Q: What does DFT-r2SCAN give for CaCTeO5 [Pbca, no. 61]?
A: The mean phonon frequency ⟨ω⟩ for Ca atoms is 203 cm⁻¹, the mean phonon frequency ⟨ω⟩ for C atoms is 1000 cm⁻¹, the mean phonon frequency ⟨ω⟩ for Te atoms is 180 cm⁻¹ and the mean phonon frequency ⟨ω⟩ for O atoms is 473 cm⁻¹.

Q: What does DFT-r2SCAN give for MgMnRu2C [P4/mmm, no. 123]?
A: The shear elastic modulus is 103 GPa, the Young's modulus E is 260 GPa, the Poisson ratio is 0.27, the calculated density is 7.51 g/cm³, the incompressibility K is 182 GPa and the universal elastic anisotropy index is 0.62.

Q: What does DFT-r2SCAN give for YSc2Ag4Si4 [Immm, no. 71]?
A: The density of states at the Fermi level is 0.23 per eV per atom.

Q: What does r2SCAN+rVV10 give for ordered Ba0.25Sr0.75Te [Pm-3m, no. 221]?
A: The average second-order on-site IFC of Ba atoms is 82 N/m, the average second-order on-site IFC of Sr atoms is 55 N/m and the average second-order on-site IFC of Te atoms is 63 N/m.

Task: estimate the r2SCAN with HSE06's shift result for glassy SiO2-Y2O3 (molar ratio 83.7:16.3) (remark: a learned potential made the glass).
Answer: calculated Tauc gap 6.701 eV and refractive index (633 nm) 1.628

Q: What does Meep, on r2SCAN give for Ni5SbAs [P4/mmm]?
A: The 365 nm extinction ratio as a wire-grid polarizer is 23.4 dB and the wire grid polarizer transmission (365 nm) is 65 %.

Task: estimate the DFT-r2SCAN result for Zn2SiS4 [I-4, no. 82] (temperature: 300).
Answer: largest principal value of the r2SCAN BTE lattice thermal conductivity tensor at 300 K 11.28 W/(m K), κL (avg., isotopically pure, 300 K, r2SCAN-BTE) 11.33 W/(m K), fractional four-phonon contribution to the inverse lifetime of heat-carrying phonons at 300 K from Boltzmann transport theory at the r2SCAN level 6.4 %, phonon MFP at 50% of cumulative κL at 300 K from the Boltzmann transport equation with r2SCAN 207.7 nm, phononic thermal conductivity κph parallel to the crystallographic a axis at 300 K from the BTE at the r2SCAN level 11.28 W/(m K) and b-axis κl at T = 300 K obtained by solving the BTE with the r²SCAN functional 11.28 W/(m K)

Task: estimate the DFT-r2SCAN result for Ti2Ni2Pd [P4/mbm, no. 127].
Answer: titanium 3d occupation number per atom 2.9, band center ε_3d − EF of occupied Ti states -2.23 eV, nickel 3d occupation number per atom 8.8, band center ε_3d − EF of occupied Ni states -2.50 eV, palladium 4d occupation number per atom 9.2 and band center ε_4d − EF of occupied Pd states -3.38 eV

Q: What does r2SCAN with HSE06 band edges give for the V_{O} defect in BaAl2Sb2O7 [R32, no. 155] (at (-0.0, 0.59, 0.07), Wyckoff 18f, defect E_form minimized over allowed chemical potentials)?
A: The energy of formation for net charge +1 with the electron chemical potential at the VBM is 0.65 eV, the energy of formation for net charge 0 with the electron chemical potential at the VBM is 2.44 eV, the energy of formation for net charge -1 with the electron chemical potential at the VBM is 6.61 eV and the energy of formation for net charge -2 with the electron chemical potential at the VBM is 11.11 eV.

Task: estimate the DFT-HSE06 result for ScTiO3 [Cc].
Answer: site magnetic moment (max.) 0.66 Bohr magnetons, μ_0M_s 0.00 T and energy change from FM to the most stable non-FM ordering -6 meV per magnetic atom

Q: What does r2SCAN+rVV10 give for P63mc Ru7B3(0001) on P-3m1 PtSe2(0001)?
A: The work of separation W_sep is 2.18 J/m^2, the smallest cross-interface atomic separation is 2.42 Å and the work function difference (Ru7B3 minus PtSe2) is -0.25 eV.

Q: What does HSE06 + spin-orbit coupling give for electrons in Zn5Al2S8 [I-4m2]?
A: The thermopower S with 1e+18 carriers/cm³ at 600 K is -400 uV/K, the thermopower S with 1e+19 carriers/cm³ at 600 K is -211 uV/K and the thermopower S with 1e+20 carriers/cm³ at 600 K is -85 uV/K.

Task: estimate the DFT-r2SCAN result for Ti2Ge [P63/mmc, no. 194].
Answer: Ti-3d N(EF) per eV per Ti atom 0.11, Ge-4s N(EF) per eV per Ge atom 0.003 and Ge-4p N(EF) per eV per Ge atom 0.011

Task: estimate the DFT-r2SCAN result for WCrB2 [I-4m2, no. 119].
Answer: mean Bader effective charge QB of W 0.78 e, mean Bader effective charge QB of Cr 0.90 e and mean Bader effective charge QB of B -0.84 e

Task: estimate the DFT-r2SCAN result for Ca2NiRh4Sb3 [P-4m2, no. 115].
Answer: nickel 3d occupation number per atom 8.8, band center ε_3d − EF of occupied Ni states -1.76 eV, rhodium 4d occupation number per atom 8.6, band center ε_4d − EF of occupied Rh states -2.71 eV, antimony 5s occupation number per atom 1.6 and band center ε_5s − EF of occupied Sb states -10.39 eV

Q: What does MACE-MPA-0 (machine-learned potential) give for Li2TiTeO6 [R3]?
A: The c44 is 9.59 GPa, the frequency of the highest optical mode at Γ in the computed cell is 656.3 cm⁻¹, the νH is 0.334, the longitudinal sound velocity vl (polycrystalline) is 5.070 km/s, the vt (polycrystal) is 2.530 km/s and the θD^el is 378.4 K.

Task: estimate the DFT-r2SCAN result for Ti2NbNi [P4/mmm, no. 123].
Answer: ratio of absorption cross-section to particle volume for a small sphere suspended in water at wavelengths of 400 to 700 nm 13 μm²/μm³ and ratio of absorption cross-section to particle volume for a small sphere suspended in water at wavelengths of 700 to 1350 nm 3.7 μm²/μm³

Q: What does DFT-r2SCAN give for LiAlSiS4 [I222]?
A: The calculated minimum vertical gap between the valence and conduction bands is 4.11 eV.

Task: estimate the PBE0 result for NaAlSi8(CN2)6N8 [P2].
Answer: magnetic moment 0.00 μ_B/atom

Task: estimate the PET-MAD-S 1.6 (machine-learned potential) result for AuAgIn3Sn [Pmm2] (at 1.5 GPa).
Answer: lowest ω_opt(Γ) (< 0 if imaginary) 39.85 cm⁻¹

Q: What does DFT-r2SCAN give for Bi5Al2O12 [C2/m, no. 12]?
A: The ⟨V_Bader⟩(Bi) is 16.2 Å³, the ⟨V_Bader⟩(Al) is 3.3 Å³ and the ⟨V_Bader⟩(O) is 13.6 Å³.

Task: estimate the r2SCAN shifted to the HSE06 gap result for CsBaPO4 [P21/m, no. 11].
Answer: n(0) 1.62, optical permittivity ε_opt 2.61, refractive index at a wavelength of 589 nm 1.63, birefringence Δn at long wavelengths 0.016, birefringence at a wavelength of 589 nm 0.017 and Vd 63

Q: What does r2SCAN with HSE06 band edges give for the F_{i} defect in Ca2NF [Fd-3m, no. 227]?
A: The number of unpaired electrons (q = +2) is 1, the number of unpaired electrons (q = +1) is 0.00, the number of unpaired electrons (q = 0) is 1 and the number of unpaired electrons (q = -1) is 0.00.

Q: What does DFT-r2SCAN give for Cd2Si2As3P [C2, no. 5]?
A: The C46 is 1.4 GPa.

Q: What does r2SCAN+rVV10 give for Ba2NiSb2 [Ibam, no. 72]?
A: The mean Bader effective charge QB of Ba is 1.24 e, the mean Bader effective charge QB of Ni is -0.23 e and the mean Bader effective charge QB of Sb is -1.12 e.

Experiment gives Ba2As2S5 (Pca21) a volume of 26.64 Å³/atom (diffraction).
Task: estimate the r2SCAN+rVV10 result for Ba2As2S5 [Pca21, no. 29].
Answer: V/N 26.5 Å^3/atom

Q: What does DFT-r2SCAN give for beta-TeO3 (remark: without LO-TO splitting)?
A: The highest Γ-point phonon frequency is 860 cm⁻¹.

Task: estimate the BEEF-vdW result for ordered Mg0.75Hg0.25Se [R-3m, no. 166] (remark: doubtful: the gap is so narrow that the bands may be inverted).
Answer: me* 0.28 mₑ

Q: What does DFT-r2SCAN give for NaInMo2O8 [P-1]?
A: The shear elastic modulus is 15.1 GPa, the Young's modulus E is 39.8 GPa, the Poisson ratio is 0.32, the calculated density is 4.03 g/cm³, the incompressibility K is 27.9 GPa and the universal elastic anisotropy index is 5.9.

Q: What does DFT-r2SCAN give for Ba2YCoO5 [P21/c]?
A: The formation energy per atom is -2.75 eV atom⁻¹.

Task: estimate the r2SCAN+U result for ZnNiPdO4 [Imma].
Answer: average spin moment per Ni atom including induced moments 2 Bohr magnetons

Q: What does DFT-HSE06 give for Bi6MoO12 [R-3, no. 148]?
A: The calculated Eg is 2.70 eV.